First-principles data

r²SCAN run on Sr2PdZnAl6 (R-3) finished: permittivity at 633 nm (ε1) = -3.1, permittivity at 633 nm (ε2) = 26
PBE+D3 run on orthorhombic ZnSb (Pbca) finished: formation energy = 0.01 eV per atom; vs experiment: formation enthalpy -14 kJ/mol (orthorhombic Pbca)
r²SCAN run on Zr2MoRu (No. 123) finished: reflectance (450 nm) = 48 %, reflectance (550 nm) = 54 %, reflectance (633 nm) = 58 %, reflectance (650 nm) = 59 %
r2SCAN+rVV10 run on I41/amd MoB(001) on Pnma Sr3SiO(010) finished: shortest distance across = 2.08 Å, interface dipole = 2.15 eV
HSE run on SmZnPO (No. 166) (remark: 4f levels left out) finished: calculated least direct gap = 2.19 eV, calculated band gap with spin-orbit coupling = 2.00 eV
r2SCAN+rVV10 run on PaSb (No. 221) finished: density = 11.04 g/cm³, energy above competing phases = 48 meV/atom, cohesive energy = 5.30 eV/atom, states at Fermi level = 2.13 per eV per atom
r²SCAN run on Ca2La2Pd3 (No. 166) finished: plasma frequency = 3.38 eV, rms Fermi velocity = 4.01 ×10⁵ m/s, resistivity times mean free path = 18.3 ×10⁻¹⁶ Ω m², lowest plasma frequency = 3.01 eV, highest plasma frequency = 3.55 eV, resistivity times mean free path along best axis = 17.5 ×10⁻¹⁶ Ω m²
r²SCAN run on ScZrNi (No. 127) finished: volume = 18.7 Å³ per atom
r2SCAN+rVV10 run on C2/m Ni3Sn4(100) on Pm-3m PrB6(111) finished: shortest distance across = 1.93 Å
r2SCAN with HSE06 band edges run on ThNF (No. 166), C dopant on a N site finished: zero phonon line (electron capture at charge 0) = 2.41 eV, relaxation energy (electron capture at charge 0) = 0.56 eV, mean phonon energy (electron capture at charge 0) = 53 meV, emission peak if radiative (electron capture at charge 0) = 1.85 eV
r²SCAN run on U2TiC2 (No. 64) finished: volume = 13.7 Å³ per atom
r²SCAN run on D022 VPt3 finished: calculated band gap = 0.00 eV
r2SCAN+rVV10 run on NiSn24Ge7Te32 (No. 160) finished: density = 6.27 g/cm³, energy above competing phases = 39 meV/atom, cohesive energy = 3.27 eV/atom, states at Fermi level = 0.05 per eV per atom
r2SCAN+rVV10 run on RaAl2Br8 (P2/c) finished: mean Bader basin volume (Ra) = 32.3 Å³, mean Bader basin volume (Al) = 5.3 Å³, mean Bader basin volume (Br) = 41.6 Å³
r2SCAN+U run on SrNi2V2O8 (I41cd) finished: field gradient Vzz (Sr) = -1.80 ×10²¹ V/m², field gradient's asymmetry (Sr) = 1, quadrupole coupling size (Sr) = 13.3 MHz, highest NQR line (Sr) = 2.02 MHz, field gradient Vzz (Ni) = -2.07 ×10²¹ V/m², field gradient's asymmetry (Ni) = 0.23
Boltzmann equation in the hybrid HSE06 run on Hg2ZnSe3 (No. 44), temperature: 300 finished: mean width of the phonons, as a share of their frequency, at 300 K by the Boltzmann equation in HSE06 = 4.70 %, share of the lattice thermal conductivity that is tunnelling between modes at 300 K by the Boltzmann equation in HSE06 = 6.56 %
r2SCAN+U run on LaCuZnFeO6 (No. 7) finished: formation energy = -1.77 eV per atom
r2SCAN+SOC run on Lu2Ge2O7 (No. 12), electrons finished: Seebeck coefficient at 300 K (doping 1e+18 per cm³) = -380 μV/K, Seebeck coefficient at 300 K (doping 1e+19 per cm³) = -192 μV/K, Seebeck coefficient at 300 K (doping 1e+20 per cm³) = -58 μV/K
r2SCAN+rVV10 run on La3Y2Sb3 (No. 193) finished: field gradient Vzz (Sb) = -7.64 ×10²¹ V/m², field gradient's asymmetry (Sb) = 0.47, quadrupole coupling size (Sb) = 100 MHz, highest NQR line (Sb) = 28.9 MHz
PET-OMAD-S (machine-learned potential) run on Ag2ZnGeTe4 (I-4) finished: lowest optical phonon at the zone centre (negative if imaginary) = 28.75 cm⁻¹, mean lattice thermal conductivity at 300 K = 1.465 W/(m K), lattice thermal conductivity across the c axis at 300 K = 1.492 W/(m K), lattice thermal conductivity along the c axis at 300 K = 1.409 W/(m K), mean lattice thermal conductivity at 300 K with a single isotope of each element = 1.472 W/(m K)
r²SCAN run on BaAg2CuV2O8 (No. 2) finished: bulk over shear modulus = 3.37, longitudinal sound speed = 4.34 km/s, transverse sound speed = 2.00 km/s, mean sound speed = 2.26 km/s, Debye temperature = 281 K, minimum lattice thermal conductivity = 0.81 W/(m K)
r2SCAN+rVV10 run on ScSbSe2 (No. 2) finished: volume = 26.7 Å³ per atom
r2SCAN+rVV10 run on Cs3La2CeS6 (No. 12) finished: electron effective mass = 0.63 electron masses
r2SCAN+rVV10 run on BaNb4O6 (001)/CdSiAs2 (101) finished: shortest distance across = 2.30 Å, interface dipole = -3.38 eV